Simulation summary

Task: estimate the PBEsol+DMFT result for D019 WCo3 (-3% uniaxial strain along [0001]).
Answer: γ 15.728 mJ/(mol K²)

Q: What does GGA-PBEsol give for nickel monoboride (NiB) [Cmcm, orthorhombic]?
A: The softest optical mode frequency at q = 0 (negative if unstable) is 206.3 cm⁻¹, the isotropically averaged linear thermal expansion coefficient (TEC) at 300 K is 8.486 ppm/°C, the macroscopic Grüneisen parameter at 300 K is 1.809, the heat capacity at 300 K under constant pressure is 37.86 J/(mol K) and the absolute entropy at 298.15 K is 34.46 J/(mol K).
Experiment gives it a heat capacity of 34.63 J/(mol K) (298.15 K) and a standard entropy of 30.1 J/(mol K) (298 K).

Task: estimate the r²SCAN result for La2AuO2 [I4/mmm, tetragonal].
Answer: formation energy relative to the convex hull 0.0 meV atom⁻¹, cohesion energy 6.15 eV per atom, total DOS at the Fermi energy 0.28 per eV per atom, band-structure Sommerfeld coefficient γ_band 3.35 mJ/(mol K²), density ρ 7.93 g/cc and E_form (SOC) -2.755 eV per atom

Q: What does r²SCAN give for Ti5NbIr2 [P-4m2, tetragonal]?
A: The formation energy relative to the convex hull is 0.0 meV atom⁻¹, the cohesion energy is 6.12 eV per atom, the total DOS at the Fermi energy is 0.92 per eV per atom, the band-structure Sommerfeld coefficient γ_band is 17.28 mJ/(mol K²), the density ρ is 9.38 g/cc and the E_form (SOC) is -0.616 eV per atom.

Task: estimate the PBEsol+DMFT result for Ba4Ir3RhSb4F4 [I-42m].
Answer: γ 17.89 mJ/(mol K²)

Task: estimate the PBEsol+DMFT result for ZrNiAs [Cmcm, orthorhombic].
Answer: γ 6.153 mJ/(mol K²)

Task: estimate the r²SCAN result for ErMoC2 [Pnma, orthorhombic].
Answer: formation energy relative to the convex hull 21 meV atom⁻¹, total DOS at the Fermi energy 0.35 per eV per atom, band-structure Sommerfeld coefficient γ_band 3.28 mJ/(mol K²) and density ρ 9.39 g/cc

Q: What does r²SCAN give for K2AgCaF6 [P4/mmm, tetragonal]?
A: The formation energy relative to the convex hull is 41 meV atom⁻¹, the cohesion energy is 4.04 eV per atom, the total DOS at the Fermi energy is 0.11 per eV per atom, the band-structure Sommerfeld coefficient γ_band is 2.6 mJ/(mol K²) and the density ρ is 3.37 g/cc.

Q: What does PBEsol+DMFT give for NbMoB2 [Amm2]?
A: The γ is 4.256 mJ/(mol K²).

Task: estimate the r²SCAN result for chalcopyrite magnesium silicon arsenide (MgSiAs2) [I-42d, tetragonal].
Answer: isotropically averaged linear thermal expansion coefficient (TEC) at 300 K 4.373 ppm/°C, macroscopic Grüneisen parameter at 300 K 0.549, heat capacity at 300 K under constant pressure 88.72 J/(mol K) and absolute entropy at 298.15 K 113.08 J/(mol K)

Task: estimate the r²SCAN+rVV10 result for Ba3Bi2F [Cmcm].
Answer: formation energy relative to the convex hull 45 meV atom⁻¹, cohesion energy 4.01 eV per atom, total DOS at the Fermi energy 0.24 per eV per atom, band-structure Sommerfeld coefficient γ_band 3.42 mJ/(mol K²), density ρ 6.60 g/cc and E_form (SOC) -1.903 eV per atom

Task: estimate the GGA-PBEsol result for gallium arsenide (GaAs) [P63/mmc, hexagonal].
Answer: absolute entropy at 298.15 K 84.34 J/(mol K)
When GaAs (zincblende, F-43m) is measured, the standard entropy is 63 J/(mol K) (298 K).

Q: What does r²SCAN give for Eu3VO6 [Cmc21, orthorhombic]?
A: The formation energy relative to the convex hull is 0.0 meV atom⁻¹, the cohesion energy is 6.00 eV per atom, the total DOS at the Fermi energy is 0.96 per eV per atom, the band-structure Sommerfeld coefficient γ_band is 22.7 mJ/(mol K²) and the density ρ is 6.58 g/cc.

Q: What does PBEsol+DMFT give for TiWNiAl5 [P2, monoclinic]?
A: The γ is 13.480 mJ/(mol K²).

Q: What does PBEsol+DMFT give for a 2D sheet of Ni2Al2Se5 [P-3m1, trigonal] (1 layer) (remark: not the ground state)?
A: The γ is 14.166 mJ/(mol K²).

Q: What does r²SCAN give for Ca2Au17 [R-3m]?
A: The formation energy relative to the convex hull is 22 meV atom⁻¹, the cohesion energy is 3.55 eV per atom, the total DOS at the Fermi energy is 0.23 per eV per atom, the band-structure Sommerfeld coefficient γ_band is 10.5 mJ/(mol K²), the density ρ is 15.29 g/cc and the E_form (SOC) is -0.266 eV per atom.

Q: What does r²SCAN+rVV10 give for Ba2BiZnS5 [Cmc21, orthorhombic]?
A: The formation energy relative to the convex hull is 95 meV atom⁻¹, the cohesion energy is 4.05 eV per atom, the total DOS at the Fermi energy is 0.56 per eV per atom, the band-structure Sommerfeld coefficient γ_band is 11.97 mJ/(mol K²), the density ρ is 5.04 g/cc and the E_form (SOC) is -1.342 eV per atom.

Task: estimate the r²SCAN+rVV10 result for amorphous Si–C (78 at.% Si and 22 at.% C, mass density 2.515 g cm⁻³) (remark: a learned potential made the glass).
Answer: vibrational entropy at 300 K 1.95 k_B per atom and zero-point energy 75.4 meV atom⁻¹

Task: estimate the PBEsol+DMFT result for the (010) surface of Fe5NiAl6 [Cmmm] (12.1 Å film).
Answer: γ 94.34 mJ/(mol K²)

Task: estimate the r²SCAN result for SrAl4 [I4/mmm, tetragonal].
Answer: formation energy relative to the convex hull 0.0 meV atom⁻¹, cohesion energy 3.49 eV per atom, total DOS at the Fermi energy 0.25 per eV per atom, band-structure Sommerfeld coefficient γ_band 2.90 mJ/(mol K²) and density ρ 2.92 g/cc
Experimentally, it has a density of 2.948 g/cm³ (X-ray density).

Task: estimate the r²SCAN+rVV10 result for AgCuCdSnSe4 [I-4].
Answer: formation energy relative to the convex hull 24 meV atom⁻¹, cohesion energy 3.26 eV per atom, total DOS at the Fermi energy 0.003 per eV per atom, band-structure Sommerfeld coefficient γ_band 0.056 mJ/(mol K²), density ρ 5.78 g/cc and E_form (SOC) -0.397 eV per atom

Q: What does GGA-PBEsol give for Ta2WTi [F-43m]?
A: The softest optical mode frequency at q = 0 (negative if unstable) is 115.9 cm⁻¹, the isotropically averaged linear thermal expansion coefficient (TEC) at 300 K is 7.095 ppm/°C, the macroscopic Grüneisen parameter at 300 K is 1.778, the heat capacity at 300 K under constant pressure is 100.56 J/(mol K) and the absolute entropy at 298.15 K is 152.56 J/(mol K).

Q: What does r²SCAN give for hexagonal InGaO3?
A: The heat capacity at constant volume (50 K) is 12.5 J/(mol K), the heat capacity at constant volume (100 K) is 36.0 J/(mol K), the heat capacity at constant volume (200 K) is 74.5 J/(mol K), the heat capacity at constant volume (298 K) is 95.5 J/(mol K), the heat capacity at constant volume (600 K) is 116.0 J/(mol K) and the heat capacity at constant volume (1000 K) is 121.5 J/(mol K).

Task: estimate the r²SCAN result for CrMnRu [Imma, orthorhombic].
Answer: formation energy relative to the convex hull 307 meV atom⁻¹, cohesion energy 4.13 eV per atom, total DOS at the Fermi energy 0.91 per eV per atom, band-structure Sommerfeld coefficient γ_band 6.42 mJ/(mol K²) and density ρ 9.43 g/cc

Task: estimate the PBEsol+DMFT result for CuAu-type NbIr.
Answer: γ 4.154 mJ/(mol K²)

Task: estimate the r²SCAN result for Cu6Zn8Ge [R-3].
Answer: formation energy relative to the convex hull 79 meV atom⁻¹, cohesion energy 2.63 eV per atom, total DOS at the Fermi energy 0.26 per eV per atom, band-structure Sommerfeld coefficient γ_band 9.2 mJ/(mol K²) and density ρ 7.62 g/cc

Task: estimate the r²SCAN+rVV10 result for amorphous Ge–P–Se (30 at.% Ge, 10 at.% P and 60 at.% Se) (remark: a learned potential made the glass).
Answer: vibrational entropy at 300 K 4.61 k_B per atom and zero-point energy 30.8 meV atom⁻¹

Q: What does r²SCAN give for CaZn2Si2 [I4/mmm]?
A: The formation energy relative to the convex hull is 10 meV atom⁻¹, the cohesion energy is 3.21 eV per atom, the total DOS at the Fermi energy is 0.15 per eV per atom, the band-structure Sommerfeld coefficient γ_band is 1.75 mJ/(mol K²) and the density ρ is 4.22 g/cc.

Q: What does r²SCAN+rVV10 give for CsCuAm2S4 [Cmcm]?
A: The formation energy relative to the convex hull is 0.0 meV atom⁻¹, the cohesion energy is 4.49 eV per atom, the total DOS at the Fermi energy is 0.61 per eV per atom, the band-structure Sommerfeld coefficient γ_band is 11.44 mJ/(mol K²), the density ρ is 6.78 g/cc and the E_form (SOC) is -1.704 eV per atom.

Task: estimate the r²SCAN result for macedonite (lead titanate) (PbTiO3).
Answer: heat capacity at constant volume (50 K) 23.5 J/(mol K), heat capacity at constant volume (100 K) 49.5 J/(mol K), heat capacity at constant volume (200 K) 84.0 J/(mol K), heat capacity at constant volume (298 K) 100.5 J/(mol K), heat capacity at constant volume (600 K) 117.0 J/(mol K) and heat capacity at constant volume (1000 K) 122.0 J/(mol K)
Experimentally, it has a heat capacity of 106 J/(mol K) (single crystal, 298 K, DSC over 298-1273 K).

Task: estimate the PBEsol+DMFT result for Ni8Sn2Sb [Immm].
Answer: γ 22.53 mJ/(mol K²)

Q: What does r²SCAN give for Ti8MoSi2 [C2/m, monoclinic]?
A: The formation energy relative to the convex hull is 110 meV atom⁻¹, the cohesion energy is 5.07 eV per atom, the total DOS at the Fermi energy is 0.82 per eV per atom, the band-structure Sommerfeld coefficient γ_band is 21.3 mJ/(mol K²) and the density ρ is 4.96 g/cc.